Simulation summary

crystal; symmetry; system; theory; result; experimental value
HfSnO4; Cmmm; temperature: 300, grain: 20; DFT (r2SCAN); lattice thermal conductivity along c at 300 K by the Boltzmann equation in r2SCAN 44.83 W/(m K); -
TiSeS; P-3m1; temperature: 300; r2SCAN+rVV10; lattice thermal conductivity along c at 300 K by the Boltzmann equation in r2SCAN 1.93 W/(m K); TiSeS (alloy, P-3m1): thermal conductivity 0.96 W/(m K) (300 K, less the electrons' part)
Bi3AsTe3S3; P1; temperature: 300; r2SCAN+rVV10; lattice thermal conductivity along c at 300 K by the Boltzmann equation in r2SCAN 1.52 W/(m K); -
Cs2Li2HfO4; C2/m; temperature: 300; DFT (r2SCAN); lattice thermal conductivity along c at 300 K by the Boltzmann equation in r2SCAN 0.69 W/(m K); -
ZnCuGe3P5; P1; temperature: 300; r2SCAN+rVV10; "lattice thermal conductivity along c at 300 K by the Boltzmann equation in r2SCAN 35.23 W/(m K); rise in the lattice thermal conductivity in r2SCAN with dispersion forces at 300 K with one isotope of each element 8.2 %"; -
MgSnSb2; I-42d; temperature: 300; r2SCAN+rVV10; lattice thermal conductivity along c at 300 K by the Boltzmann equation in r2SCAN 7.85 W/(m K); -
IrRhLa2O6; C2/m; temperature: 300; DFT (r2SCAN); lattice thermal conductivity along c at 300 K by the Boltzmann equation in r2SCAN 15.45 W/(m K); -
MgSr3BaRbSbTe4; P4/nmm; temperature: 300; DFT (r2SCAN); lattice thermal conductivity along c at 300 K by the Boltzmann equation in r2SCAN 1.07 W/(m K); -
wurtzite AlN; P63mc; temperature: 300; DFT (r2SCAN); lattice thermal conductivity along c at 300 K by the Boltzmann equation in r2SCAN 311.55 W/(m K); thermal conductivity 260 W/(m K) (substrate ceramic)
claudetite (As2O3); P21/c; temperature: 300; r2SCAN+rVV10; lattice thermal conductivity along c at 300 K by the Boltzmann equation in r2SCAN 3.55 W/(m K); -
zinc-blende CdTe; F-43m; temperature: 300; r2SCAN+rVV10; lattice thermal conductivity along c at 300 K by the Boltzmann equation in r2SCAN 5.51 W/(m K); thermal conductivity 0.06 W/(cm K) (zincblende)
Ti2MgO5; C2/c; temperature: 300; DFT (r2SCAN); lattice thermal conductivity along c at 300 K by the Boltzmann equation in r2SCAN 7.95 W/(m K); -
ordered Mg0.5Zn0.5S; Pna21; temperature: 300; r2SCAN+rVV10; lattice thermal conductivity along c at 300 K by the Boltzmann equation in r2SCAN 13.48 W/(m K); -